Simulation summary

When Rb$_2$O$_2$ (Immm, no. 71) is calculated with DFT-r2SCAN, the dimensionless Fröhlich coupling strength for electrons is 3.44, the electron polaron stabilization energy is 129 meV, the effective mass of the electron polaron is 1.5 m_0, the Fröhlich α (holes) is 6.91 and the averaged LO-phonon energy E$_{LO}$ is 36 meV.

We ran r²SCAN+rVV10 on YBi3Te6 (P21/m) and found that its m$_h$* along c is 0.41 m_0, its hole mass along the b-axis is 0.93 m_0 and its hole effective mass perpendicular to the bc plane is 2.4 m_0.

We ran DFT-r2SCAN on La$_2$Mg$_4$RuPd (Amm2, no. 38) and found that its E$_{form}$ is -0.36 eV/atom.

We ran r²SCAN+rVV10 on C$_{24}$H$_{20}$Mn$_3$N$_{10}$O$_{10}$ (P$\bar{1}$, no. 2) and found that its electron effective mass m$_n$* (density of states) is 6.8 m_0, its effective conduction band density of states (300 K) is 4.4e+20 cm^-3, its gap to the next-higher conduction band in the same spin channel is 0.02 eV, its spin splitting between the conduction band edges is 0.02 eV, its hole effective mass is 27 m_0 and its density-of-states mass m$_d$* for holes is 9.1 m_0.

When TiMn$_2$Pd$_8$ (C2/m, no. 12) is calculated with DFT-r2SCAN, the 3d orbital population per Ti atom (occupied states) is 2.6, the barycentre of the filled part of the Ti 3d band referenced to the Fermi energy is -2.60 eV, the 3d orbital population per Mn atom (occupied states) is 5.4, the barycentre of the filled part of the Mn 3d band referenced to the Fermi energy is -3.24 eV, the 4d orbital population per Pd atom (occupied states) is 9.4 and the barycentre of the filled part of the Pd 4d band referenced to the Fermi energy is -2.99 eV.

When K$_2$Tl$_2$PbCl$_6$ (C2/m, no. 12) is calculated with r²SCAN shifted to the HSE06 gap + SOC, the n(0) is 1.88, the ε$_∞$ is 3.52, the real part of the complex refractive index at 589 nm is 1.95, the static electronic birefringence is 0.048, the optical birefringence at 589 nm is 0.070 and the constringence is 16.

We ran DFT-r2SCAN on Gd$_2$VO$_4$(AsO$_4$) (I$\bar{4}$m2, no. 119) and found that its effective mass of conduction electrons within the a–b plane is 2.0 m_0 and its electron effective mass along c is 3.7 m_0.

We ran DFT-r2SCAN on Ti4As3 (I-43d) and found that its C$_{11}$ is 277 GPa, its C$_{12}$ is 73.4 GPa and its C$_{44}$ is 64.4 GPa.

We ran DFT-r2SCAN on Ti$_3$Se$_4$ (P6$_3$/m, no. 176) and found that its C$_{11}$ is 99.5 GPa, its C$_{12}$ is 32.6 GPa, its C$_{13}$ is 33.6 GPa, its C$_{33}$ is 110 GPa and its C$_{44}$ is 53.9 GPa.

When Pt$_6$Si$_5$ (P2$_1$/m, no. 11) (at 600 K) is calculated with DFT-r2SCAN, the third- to second-order force ratio F$_3$/F$_2$ in percent at classical thermal displacements is 25, the % of heat-carrying phonon scattering from 4ph processes is 16 and the tunnelling contribution as a percentage of thermal conductivity is 28.

We ran DFT-r2SCAN on Mo2VCrO6 (R3) and found that its paramagnetic Curie temperature θ$_p$ is -516 K.

When Sr2F5 (Ibam) is calculated with DFT-r2SCAN, the free-carrier plasma frequency is 2.18 eV, the Fermi velocity v$_F$ (rms) is 5.19 ×10⁵ m/s, the ρλ is 53.9 ×10⁻¹⁶ Ω m², the minimum plasma energy ħω_p is 0.09 eV, the largest principal value of ω$_p$ is 3.76 eV and the best-axis ρλ is 18.0 ×10⁻¹⁶ Ω m².

We ran DFT-r2SCAN on NbLuS2O2 (C2) and found that its harmonic average of the effective mass of holes over crystal directions is 0.781 m_0 and its maximum phonon frequency at Γ (simulation cell) is 738.0 1/cm.

When CrAu$_4$ (I4/m, no. 87) (spins parallel) is calculated with DFT (LDA), the electronic density of states near the Fermi level (within about 0.4 eV) is 0.652 states/eV per atom, the near-E$_F$ spin polarization is 51.77 % and the maximum spin magnetic moment on a single atom is 3.200 Bohr magnetons. Experiment gives CrAu4 (Au4X structure, I4/m) an ordered moment of 3.2 μB (for Cr, literature magnetic measurement).

When RbLiZnTe2 (I-4m2) is calculated with r²SCAN+rVV10, the energy above hull (E$_{hull}$) is 0.0 meV per atom, the cohesive energy is 2.84 eV/atom, the ρ$_{calc}$ is 4.71 g/cm³ and the formation energy with SOC is -1.008 eV/atom.

When Rb3Al2(PO4)3 (Cmc21) is calculated with DFT-r2SCAN, the C$_{11}$ is 112 GPa, the C$_{12}$ is 20.9 GPa, the C$_{13}$ is 22.1 GPa, the C$_{22}$ is 33.1 GPa, the C$_{23}$ is 24.8 GPa and the C$_{33}$ is 83.2 GPa.

When BaMg$_3$(P$_2$O$_7$)$_2$ (P2$_1$/c, no. 14) is calculated with DFT-r2SCAN, the rms vibrational amplitude of P in the a direction at 298 K is 0.065 Å, the root-mean-square displacement of phosphorus atoms along b at 298 K is 0.071 Å, the root-mean-square displacement of phosphorus along the c axis at 298 K is 0.062 Å, the rms vibrational amplitude of O in the a direction at 298 K is 0.085 Å, the root-mean-square displacement of oxygen atoms along b at 298 K is 0.089 Å and the root-mean-square displacement of oxygen along the c axis at 298 K is 0.084 Å.

We ran DFT-HSE06 on Nb$_4$Ru$_5$Pt (C2/m, no. 12) and found that its calculated E$_g$ is 0.00 eV.

When a defect pair of magnesium substituting for indium and silicon substituting for indium in bixbyite In$_2$O$_3$ is calculated with DFT-HSE06 (remark: the host may rearrange around Mg_In–Si_In(+2); the host may rearrange around Mg_In(+1)), the pairing energy (positive = bound) for Fermi level at the host's own trapped hole's level is 0.83 eV.

We ran r²SCAN+U on FeNbO$_4$ (C2/m, no. 12) and found that its nearest-neighbour Nb–O distance is 1.80 Å and its nearest-neighbour Fe–O distance is 1.93 Å.

We ran DFT-r2SCAN on V$_6$Ge$_2$P (P$\bar{6}$2m, no. 189) and found that its germanium site moment is 0.05 Bohr magnetons.

When Cu2HgSnTe4 (I-42m) (+1.5% shear strain between [110] and [001]) is calculated with DFT-PBEsol (remark: without LO-TO splitting), the highest phonon wavenumber at q = 0 (without LO–TO splitting) is 184 1/cm.

We ran r²SCAN+D4 on C$_6$H$_8$N$_2$O$_2$ (P2$_1$/c, no. 14) (+1.2% biaxial strain in the (001) plane) (remark: doubtful: the cell may not be fully relaxed) and found that its effective mass of electrons is 2.69 m_0.

When the neutral vanadium vacancy in VP$_2$O$_7$ (P2$_1$, no. 4) (V-rich) is calculated with r²SCAN+U, the Δμ$_{tot}$ is -5 Bohr magnetons.